## Fe₂ThB₆ (Immm)
PBEsol, quasi-harmonic to first order, at constant pressure, with the electrons' part, if any results
heat capacity at constant pressure at 300 K by PBEsol: 150.3 J/(mol K)

## Th3GeC (Cmcm)
PBEsol, quasi-harmonic to first order, at constant pressure results
heat capacity at constant pressure at 300 K by PBEsol: 121.0 J/(mol K)

## L12 Al₃Sc
DFT (PBEsol) results
lowest optical phonon at the zone centre (negative if imaginary): 241.0 cm⁻¹
mean linear thermal expansion coefficient at 300 K: 12.49 10⁻⁶/K
mean Grüneisen parameter at 300 K: 1.564
heat capacity at constant pressure at 300 K: 91.12 J/(mol K)
entropy at 298.15 K: 93.56 J/(mol K)
experimental value: linear thermal expansion coefficient = 16 10⁻⁶/K (polycrystal, 298 to 1173 K, push-rod dilatometry)

## CaMgGe2O6 (R-3)
PET-OMAD-S (machine-learned potential) results
entropy at 298.15 K: 161.4 J/(mol K)

## Ga₂NAs (P4̄m2)
DFT (PBEsol) results
lowest optical phonon at the zone centre (negative if imaginary): 104.7 cm⁻¹
mean linear thermal expansion coefficient at 300 K: 6.578 10⁻⁶/K
thermal expansion coefficient across the c axis at 300 K: 5.688 10⁻⁶/K
thermal expansion coefficient along the c axis at 300 K: 8.358 10⁻⁶/K
mean Grüneisen parameter at 300 K: 0.946
heat capacity at constant pressure at 300 K: 86.88 J/(mol K)

## PrPdZn4 (P-6m2)
PBEsol, harmonic, at constant volume results
harmonic heat capacity at 298 K by PBEsol: 144.6 J/(mol K)

## Au₂KCsS₄ (P4/mnc), element: K
PET-MAD, harmonic, on a structure that the potential relaxed and DFT didn't results
ratio of the lowest phonon gap's upper edge to its lower (1 if there is no gap) by a learned potential: 1.4
zero-point energy by a learned potential: 31.1 meV per atom
vibrational entropy at 298 K by a learned potential: 302.4 J/(mol K)
mean frequency of K's vibrations by a learned potential: 84 cm⁻¹
mean force constant of K by a learned potential: 18 N/m
root-mean-square displacement of K along one axis at 0 K by a learned potential: 0.0748 Å

## CaHg2 (P6/mmm)
DFT (PBEsol) results
entropy at 298.15 K: 152.82 J/(mol K)

## rock-salt YN
DFT (PBEsol) results
mean linear thermal expansion coefficient at 300 K: 8.238 10⁻⁶/K
mean Grüneisen parameter at 300 K: 1.754
heat capacity at constant pressure at 300 K: 42.10 J/(mol K)
entropy at 298.15 K: 42.08 J/(mol K)
experimental value: heat capacity = 39.3 J/(mol K) (298 K), standard entropy = 37.67 J/(mol K) (298 K)

## BaCu2As4 (I4/mmm), element: Ba
r2SCAN, harmonic results
ratio of the lowest phonon gap's upper edge to its lower (1 if there is no gap) by r2SCAN: 1.03
zero-point energy by r2SCAN: 24.1 meV per atom
vibrational entropy at 298 K by r2SCAN: 297.5 J/(mol K)
harmonic heat capacity at 298 K by r2SCAN: 167.3 J/(mol K)
mean frequency of Ba's vibrations by r2SCAN: 48 cm⁻¹
root-mean-square displacement of Ba along one axis at 298 K by r2SCAN: 0.183 Å

## CuLi₂BSb₂ (P4̄m2), element: Sb
PBEsol, harmonic results
ratio of the lowest phonon gap's upper edge to its lower (1 if there is no gap) by PBEsol: 1.09
zero-point energy by PBEsol: 44.7 meV per atom
vibrational entropy at 298 K by PBEsol: 159.0 J/(mol K)
mean frequency of Sb's vibrations by PBEsol: 129 cm⁻¹
mean force constant of Sb by PBEsol: 145 N/m
root-mean-square displacement of Sb along one axis at 0 K by PBEsol: 0.0358 Å

## gamma-CuI
DFT (PBEsol) results
mean linear thermal expansion coefficient at 300 K: 12.72 10⁻⁶/K
mean Grüneisen parameter at 300 K: 1.267
heat capacity at constant pressure at 300 K: 49.22 J/(mol K)
entropy at 298.15 K: 88.52 J/(mol K)
experimental value: linear thermal expansion coefficient = 19.2 10⁻⁶/K, heat capacity = 54.06 J/(mol K) (powder, 298.15 K, low-temperature data of King et al.), standard entropy = 96.7 J/(mol K) (298 K)

## BiCdK (P4/nmm)
DFT (PBEsol) results
entropy at 298.15 K: 150.75 J/(mol K)

## defect chalcopyrite Al₂CdS₄
DFT (PBEsol) results
mean linear thermal expansion coefficient at 300 K: 6.973 10⁻⁶/K
mean Grüneisen parameter at 300 K: 0.528
heat capacity at constant pressure at 300 K: 151.41 J/(mol K)
entropy at 298.15 K: 190.47 J/(mol K)

## YP (Fm-3m)
DFT (PBEsol) results
mean linear thermal expansion coefficient at 300 K: 8.933 10⁻⁶/K
mean Grüneisen parameter at 300 K: 1.426
heat capacity at constant pressure at 300 K: 45.94 J/(mol K)
entropy at 298.15 K: 54.74 J/(mol K)

## Na2AuP (Cmcm)
PBEsol, harmonic, at constant volume results
harmonic heat capacity at 298 K by PBEsol: 94.4 J/(mol K)